Simulation summary

Task: estimate the r2SCAN meta-GGA result for silver tetrafluoroaurate [Fddd, No. 70].
Answer: bulk-to-shear modulus ratio 2.75, compressional wave velocity 2.82 km s⁻¹, transverse elastic wave velocity vt 1.40 km s⁻¹, average sound speed v_avg 1.57 km s⁻¹, ΘD 189 K and minimum lattice thermal conductivity κ_min 0.51 W m⁻¹ K⁻¹

Task: estimate the r2SCAN meta-GGA result for Ca₄Pd₅Y [P4/mmm, No. 123] (remark: metallic, and in good metals electrons carry most of the heat).
Answer: bulk-to-shear modulus ratio 2.35, compressional wave velocity 4.09 km s⁻¹, transverse elastic wave velocity vt 2.13 km s⁻¹, average sound speed v_avg 2.39 km s⁻¹, ΘD 255 K and minimum lattice thermal conductivity κ_min 0.60 W m⁻¹ K⁻¹

Task: estimate the r2SCAN meta-GGA result for CuIn₄S₈Sb [R3m, No. 160].
Answer: bulk-to-shear modulus ratio 2.86, compressional wave velocity 4.71 km s⁻¹, transverse elastic wave velocity vt 2.30 km s⁻¹, average sound speed v_avg 2.58 km s⁻¹, ΘD 272 K and minimum lattice thermal conductivity κ_min 0.65 W m⁻¹ K⁻¹

Task: estimate the r2SCAN+rVV10 result for silver indium telluride [P-4m2, No. 115].
Answer: bulk-to-shear modulus ratio 3.35, compressional wave velocity 3.26 km s⁻¹, transverse elastic wave velocity vt 1.50 km s⁻¹, average sound speed v_avg 1.69 km s⁻¹, ΘD 157 K and minimum lattice thermal conductivity κ_min 0.34 W m⁻¹ K⁻¹
As measured, AgInTe2 (I-42d) has a transverse speed of sound of 1.504 km/s (polycrystal, 295 K, ultrasonic pulse-echo) and a mean speed of sound of 1.691 km/s (polycrystal, 295 K, Debye average of ultrasonic pulse-echo speeds). As measured, AgInTe2 (chalcopyrite, I-42d) has a Debye temperature of 156 K (calorimetric, 0 K value, low-temperature specific heat). As measured, AgInTe2 (diamond-like, I-42d) has a longitudinal speed of sound of 3.159 km/s (ceramic, ultrasonic resonance interference).